r2SCAN+U+rVV10 predicts that triclinic C6H20CuMnO16 (space group P-1) has a Curie transition temperature of 0.68 K, a mean-field critical temperature of 1.0 K, a Weiss temperature of -0.47 K, a magnon bandwidth of 0.67 meV, a spin-wave stiffness of 1.1 meV Å² and an A_ex of 0.00 pJ/m. r²SCAN predicts that monoclinic strontium iridium fluoride (SrIrF6) (space group C2/m) has a Curie transition temperature of 1.7 K, a mean-field critical temperature of 2.4 K, a Weiss temperature of 2.4 K, a magnon bandwidth of 2.8 meV, a spin-wave stiffness of 4.2 meV Å² and an A_ex of 0.02 pJ/m. r2SCAN+U gives Cs2TlMo3F12 (space group C2/m) a Curie transition temperature of 3.3 K, a mean-field critical temperature of 12 K, a Weiss temperature of -14 K and a magnon bandwidth of 3.3 meV. r²SCAN predicts that cubic NbSI (space group F-43m) has a Curie transition temperature of 8.5 K, a mean-field critical temperature of 232 K, a Weiss temperature of 232 K and a magnon bandwidth of 440 meV. r2SCAN+U gives EuThV2O8 (space group I-4m2) a Curie transition temperature of 5.2 K, a mean-field critical temperature of 6.5 K, a Weiss temperature of 6.5 K, a spin-wave stiffness of 3.3 meV Å² and an A_ex of 0.05 pJ/m. r2SCAN+U predicts that tetragonal calcium chromium fluoride (Ca2CrF6) (space group P4_2/mnm) has a Curie transition temperature of 1.2 K, a mean-field critical temperature of 1.6 K, a Weiss temperature of 1.6 K, a magnon bandwidth of 0.32 meV, a spin-wave stiffness of 1.0 meV Å² and an A_ex of 0.01 pJ/m. r2SCAN+U predicts that orthorhombic calcium bismuth manganese oxide (Ca2BiMnO6) (space group Cmc2_1) has a Curie transition temperature of 12 K, a mean-field critical temperature of 17 K, a Weiss temperature of 17 K, a magnon bandwidth of 8.7 meV, a spin-wave stiffness of 19 meV Å² and an A_ex of 0.11 pJ/m. r2SCAN+U predicts that monoclinic sodium aluminum vanadium oxide (Na4AlV3O8) (space group C2/m) (remark: Some of its fitted couplings may be false, so none of these values can be relied on) has a Curie transition temperature of 47 K, a mean-field critical temperature of 117 K, a Weiss temperature of -39 K and a magnon bandwidth of 54 meV. r2SCAN+U predicts that trigonal bismuth nickel vanadium oxide (BiNiV2O8) (space group P-3m1) has a Curie transition temperature of 109 K, a mean-field critical temperature of 338 K, a Weiss temperature of 338 K, a magnon bandwidth of 114 meV, a spin-wave stiffness of 88 meV Å² and an A_ex of 0.64 pJ/m. r²SCAN gives Nb4FeC2 (space group Cmcm) a Curie transition temperature of 308 K, a mean-field critical temperature of 434 K, a Weiss temperature of 434 K and a magnon bandwidth of 244 meV. r²SCAN predicts that quadruple perovskite CaCu3Mn4O12 (space group Im-3) has a Curie transition temperature of 206 K, a mean-field critical temperature of 296 K, a Weiss temperature of -263 K and a magnon bandwidth of 264 meV. In experiments on CaCu3Mn4O12 (Im-3), the Curie temperature is 355 K (by magnetisation, on a polycrystal). r2SCAN+U predicts that orthorhombic manganese tantalum vanadium oxide (MnTaV2O8) (space group Cmmm) has a Curie transition temperature of 239 K, a mean-field critical temperature of 378 K, a Weiss temperature of 255 K, a magnon bandwidth of 226 meV, a spin-wave stiffness of 136 meV Å² and an A_ex of 2.6 pJ/m. r²SCAN gives monoclinic BaFe(PO4)2 (space group C2/m) a Curie transition temperature of 118 K, a mean-field critical temperature of 208 K, a Weiss temperature of 208 K and a magnon bandwidth of 41 meV. r²SCAN predicts that monoclinic Ti6Mo2Zn intermetallic (space group C2/m) has a Curie transition temperature of 299 K, a mean-field critical temperature of 461 K, a Weiss temperature of 461 K and a magnon bandwidth of 358 meV. r²SCAN predicts that tetragonal cesium chromium chloride (Cs3Cr2Cl7) (space group I4/mmm) has a Curie transition temperature of 379 K, a mean-field critical temperature of 681 K and a Weiss temperature of 681 K. r2SCAN+U+rVV10 predicts that triclinic magnesium chromium fluoride (MgCr2F12) (space group P-1) has a Curie transition temperature of 4.1 K, a mean-field critical temperature of 7.6 K, a Weiss temperature of 7.6 K, a magnon bandwidth of 6.7 meV, a spin-wave stiffness of 7.5 meV Å² and an A_ex of 0.03 pJ/m. r²SCAN gives Co2Te3 (space group R-3c) a Curie transition temperature of 384 K, a mean-field critical temperature of 483 K, a Weiss temperature of 483 K and a magnon bandwidth of 511 meV. r²SCAN predicts that tetragonal TiVSn4 intermetallic (space group I4/mcm) has a Curie transition temperature of 990 K, a mean-field critical temperature of 1190 K, a Weiss temperature of 1190 K and a magnon bandwidth of 494 meV. r²SCAN predicts that MoCrNi2 (space group P4/mmm) has a Curie transition temperature of 1420 K, a mean-field critical temperature of 1670 K, a Weiss temperature of 1670 K and a magnon bandwidth of 775 meV. r²SCAN gives Pd5Pt3 (space group I-4m2) a Curie transition temperature of 198 K, a mean-field critical temperature of 255 K, a Weiss temperature of 254 K and a magnon bandwidth of 627 meV. r²SCAN predicts that trigonal dititanium nitride (Ti2N) (space group P-3m1) has a Curie transition temperature of 38 K, a mean-field critical temperature of 40 K, a Weiss temperature of 40 K and a magnon bandwidth of 121 meV. r²SCAN predicts that monoclinic barium lanthanum hafnium oxide (Ba2LaHfO6) (space group C2/m) has a Curie transition temperature of 119 K, a mean-field critical temperature of 158 K, a Weiss temperature of 158 K and a magnon bandwidth of 716 meV.